delta-Pd2Al3 (space group P-3m1) | SG4 | E_f: -0.76 eV per atom
cubic barium metastannate (space group No. 221), substitutional nitrogen on the oxygen site, in the growth that favours it most | r2SCAN with HSE06 band edges | formation energy at the VBM for charge state +1: 1.58 eV | formation energy at the VBM for charge state 0: 2.91 eV | formation energy at the VBM for charge state -1: 5.22 eV
AgInSiSe4 (space group No. 82) | HSE06 | calculated minimum direct band gap: 2.26 eV
Y2Ti2O5S2 (yttrium titanium oxysulfide) (space group No. 139) | r2SCAN | wavenumber of the most intense infrared band: 236 1/cm | IR intensity of the most intense mode: 7402 km/mol | sum of IR intensities: 20347 km/mol | highest longitudinal-optic (LO) polar mode frequency: 1027 1/cm
Zr4PdPt (space group No. 124) | r2SCAN | ρ × λ (worst axis): 22.3 ×10⁻¹⁶ Ω m²
RbK(NO3)2 (space group No. 15) | r2SCAN | volume: 17.1 Å^3/atom
CrV16O41 (space group Pmm2) | r2SCAN+U+rVV10 | closest Cr–O contact distance: 1.55 Å | closest V–O contact distance: 1.57 Å
SrLa2Au (space group No. 99) | r2SCAN | net magnetic moment μ: 0.34 μB per atom
Ti2TaS6 (space group P-31m) | r2SCAN+rVV10 | principal EFG component Vzz at the Ti site: -2.68 ×10²¹ V/m² | (Vxx − Vyy)/Vzz at the Ti site: 0.00 | absolute value of the nuclear quadrupole coupling constant of titanium: 16.0 MHz | max. NQR freq. (Ti): 3.42 MHz | principal EFG component Vzz at the Ta site: -11.7 ×10²¹ V/m² | (Vxx − Vyy)/Vzz at the Ta site: 0.00
ZrCl (zirconium(I) chloride) (space group No. 166) | r2SCAN+rVV10 | solar energy absorption of an opaque layer: 65 % | visible light transmittance of a 10 nm film: 43 % | hyperbolic bandwidth: 0.00 eV | average imaginary part of the interband relative permittivity (800–2500 nm): 6.4
KAg2BiCl6 (space group R-3) | HSE06 | calculated band gap: 4.37 eV
NaNiScF6 (space group No. 163) | HSE06 | calculated minimum direct band gap: 6.60 eV
Fe2CoRhP2 (space group No. 26) | r2SCAN | calculated band gap: 0.00 eV
In5Bi3O (space group No. 140) | r2SCAN+rVV10 | volume: 26.2 Å^3/atom
Y2WO6 (yttrium oxytungstate) (space group No. 19) | HSE06 | volume: 12.9 Å^3/atom; vs experimental value: volume 12.98 Å³/atom (diffraction)
AcPtH2 (space group R-3m) | r2SCAN | volume: 17.2 Å^3/atom